rhombohedral AgCrTe2 [R-3m] / r²SCAN+rVV10 / formation enthalpy: -0.26 eV atom⁻¹
Tl2AgCrS4 [C2/c] / r²SCAN+rVV10 / formation enthalpy: -0.45 eV atom⁻¹
cubic TaIrCu4 [F-43m] / optB88-vdW / formation enthalpy: -0.15 eV atom⁻¹
triclinic NiIn3O6 [P-1] / r²SCAN+U / formation enthalpy: -1.63 eV atom⁻¹
zircon-type scandium(III) phosphate / HSE06+D3 / formation enthalpy: -3.13 eV atom⁻¹
rhombohedral Cu5Ge [R32] / DFT-r2SCAN / formation enthalpy: 0.01 eV atom⁻¹
monoclinic Rh2IrTe6 [C2/m] / DFT-r2SCAN / formation enthalpy: -0.43 eV atom⁻¹
tetragonal Au2Sn [I4/mmm] / vdW-DF3-opt2 (remark: doubtful: it includes the strain energy of another functional's geometry) / formation enthalpy: -0.09 eV atom⁻¹
orthorhombic PtAgAu4 [Cmmm] / DFT-r2SCAN / formation enthalpy: -0.02 eV atom⁻¹
LiClO4 [Pnma] / HSEsol / formation enthalpy: -0.66 eV atom⁻¹; vs observed: formation enthalpy -380 kJ/mol (at 298 K, by solution calorimetry)
triclinic Pd4Pt2Ga [P1] / DFT-r2SCAN / formation enthalpy: -0.29 eV atom⁻¹
orthorhombic Ba2SmInSe5 [Cmc2_1] / SCAN / formation enthalpy: -1.88 eV atom⁻¹
tetragonal Sc2VAsO8 [I-4m2] / DFT-PBEsol / formation enthalpy: -2.59 eV atom⁻¹
Zr3NiCu2 [Cmmm] / DFT-r2SCAN / formation enthalpy: -0.18 eV atom⁻¹
beta-pyrochlore KOs2O6 / revPBE / formation enthalpy: -1.08 eV atom⁻¹
tetragonal Ca2Ni4SnSb3 [P-4m2] / DFT-r2SCAN / formation enthalpy: -0.53 eV atom⁻¹
VRuAs [F-43m] / MS-B86bl / formation enthalpy: -0.42 eV atom⁻¹
monoclinic Hf2Zr2O [C2/m] / DFT-PBEsol / formation enthalpy: -1.15 eV atom⁻¹
monoclinic CsRbO2Cl [Cm] / SevenNet-0 (machine-learned potential) / formation enthalpy: -1.34 eV atom⁻¹
monoclinic Ba2In2Sn [C2/m] / DFT-r2SCAN / formation enthalpy: -0.64 eV atom⁻¹
MgNiRh14 [P4/mmm] / DFT-r2SCAN / formation enthalpy: -0.04 eV atom⁻¹
monoclinic YZrO3 [C2] / DFT-r2SCAN / formation enthalpy: -3.57 eV atom⁻¹
RhAgTe4 [P2/m] / DFT-HSE06 (remark: doubtful: it includes the strain energy of another functional's geometry) / formation enthalpy: -0.31 eV atom⁻¹
orthorhombic Cu(PF6)F [Imma] / DFT-r2SCAN / formation enthalpy: -2.46 eV atom⁻¹